With DFT-PBE, we obtain for In2Sc5N7 (I4/mmm) (+0.75% uniaxial deformation along [001]) a theoretical minimum direct band gap of 0.266 eV.

With hybrid DFT (HSE06), we obtain for the (11-20) surface plane of Ga2InPAs2 (P3m1) (film thickness 6.1 Å) a theoretical minimum direct band gap of 1.276 eV.

In the lab, unstrained GaN (P63mc) shows a band gap of 3.45 eV (298 K, direct). With HSE06@PBE, we obtain for GaN ((11-20)-plane biaxial strain: -0.8%) a theoretical minimum direct band gap of 3.269 eV.

Calculations on ZnHgS2 (P3m1) with hybrid DFT (HSE06) yield a theoretical minimum direct band gap of 1.516 eV.

Experimentally, unstrained LaCl3 (P63/m) has a band gap of 7.0 eV. Calculations on hexagonal LaCl3 (biaxially strained by -4.5% in the (0001) plane, cell otherwise fixed) with DFT (LDA) yield a theoretical minimum direct band gap of 4.328 eV.

In the lab, ZnO (F-43m) shows a band gap of 3.27 eV (zinc blende). With PBE+D4+U, we obtain for zinc-blende ZnO a theoretical minimum direct band gap of 1.845 eV.

With HSEsol, we obtain for Cs2TeI6 (Fm-3m) (at 1 gigapascals) a theoretical minimum direct band gap of 2.148 eV.

With DFT-PBE, we obtain for the (10-10) surface plane of LuF3 (P-3m1) (film thickness 13.4 Å) a theoretical minimum direct band gap of 6.882 eV.